Simulation summary

crystal	space group	case	expt.	functional	remark	result
BaCa₂O₃	#71	-	-	AM05	-	lowest optical phonon at the zone centre (negative if imaginary) -103.7 cm⁻¹
C₄H₁₄CuK₂N₆O₈	#14	-	-	r²SCAN+rVV10	-	magnetisation 0.035 T
TlMgGaF₆	#74	-	-	DFT (r2SCAN)	-	distance to the next valence band 0.00 eV
Ag₃AsS₄	#31	-	-	hybrid DFT (HSE06)	-	calculated band gap 1.57 eV
MgSc2SnO6	R3	(11-20) surface, ending in O over 2 O, from the bulk band edges	-	DFT (r2SCAN)	-	surface electron affinity 3.09 eV
AgAuSn₄	#10	-	-	DFT (r2SCAN)	-	absorption of a small sphere in water (400 to 700 nm) 17 μm²/μm³; absorption of a small sphere in water (700 to 1350 nm) 2.1 μm²/μm³
RbAg(HF₂)₂	#23	-	-	DFT (r2SCAN)	-	field gradient Vzz (Rb) 3.51 ×10²¹ V/m²; field gradient's asymmetry (Rb) 0.19; quadrupole coupling size (Rb) 11.3 MHz; highest NQR line (Rb) 5.69 MHz; field gradient Vzz (Ag) 9.85 ×10²¹ V/m²; field gradient's asymmetry (Ag) 0.53
PrFeN2	Cmcm	-	-	DFT (r2SCAN)	4f moments left out	largest atomic moment 2.95 μB; magnetisation 0.00 T; lead of parallel spins over the best other order -647 meV per magnetic atom
KOsO3	R-3	-	-	r²SCAN+rVV10	-	volume 14.6 Å³ per atom
Na₂Sr₄(O₂)₅(401̄) surface	#15	-	-	DFT (r2SCAN)	-	surface energy 0.41 J/m²
MnHP₂O₇	#14	-	volume = 11.04 Å³/atom (diffraction)	r²SCAN+U	-	volume 11.2 Å³ per atom
ZnGa₂SnN₄	#82	-	-	DFT-PBEsol	-	lowest optical phonon at the zone centre (negative if imaginary) 155.5 cm⁻¹
BaGa₄Ge₃	#123	-	-	DFT (r2SCAN)	-	nearest neighbours (Ga–Ga) 2.55 Å; nearest neighbours (Ge–Ge) 2.58 Å; nearest neighbours (Ga–Ge) 2.68 Å; nearest neighbours (Ba–Ga) 3.41 Å
HfO₂	#12	-	HfO2 (phase not stated): refractive index = 1.95 (infrared)	r²SCAN shifted to the HSE06 gap	-	refractive index at 589 nm (nearly perpendicular to the bc plane) 1.89; refractive index at 589 nm (at 4° from c) 1.94; refractive index at 589 nm (along b) 1.95
Ba(BF₄)F	#31	-	-	DFT (r2SCAN)	-	formation energy -3.65 eV per atom
GaSnMoO₆	#102	for T = 300 K	-	r²SCAN+U	-	median free path (heat carriers) 51 nm; median speed (heat carriers) 3.8 km/s; median lifetime (heat carriers) 10 ps